compound & space group & system & theory & computed band gap [eV] & experimental value \\
\hline
wurtzite InAs & P63mc & -1.6% uniaxial strain along [0001] & evGW0@r2SCAN & 0.47 & InAs (wurtzite, P63mc): band gap = 0.48 eV (nanostructure, 10 K, polarized photocurrent spectroscopy) \\
CuGaS1.792Se0.208 & I-42d & random alloy & HSE & 2.05 & - \\
Ga8 O28 Si7 Sn1 & P1, triclinic & - & r²SCAN & 3.87 & - \\
F12 Li1 Zn5 & Cmmm, orthorhombic & - & r²SCAN & 0.00 & - \\
Rb2WOCl5 & I4mm & +1.5% uniaxial strain along [001], other dimensions held & r2SCAN+D3(BJ) & 0.00 & - \\
alpha-O & C2/m & at 1.5 GPa & vdW-DF-cx & 1.00 & - \\
Mn2 Nb1 O24 P6 V3 & P1, triclinic & - & HSE & 2.69 & - \\
Ga1 Mn1 Se4 Tl2 & I$\bar{4}$, tetragonal & - & HSE & 0.65 & - \\
sodium hydrogen cyanamide & Pbcm, orthorhombic & - & HSE & 5.56 & - \\
Cl2 F2 In1 Na1 & P4/mmm, tetragonal & - & RS-DDH & 6.31 & - \\
barium zinc fluoride & Cmc2$_1$, orthorhombic & - & HSE & 7.14 & - \\
Cu3 In1 Y2 & Cm, monoclinic & - & AM05 & 0.00 & - \\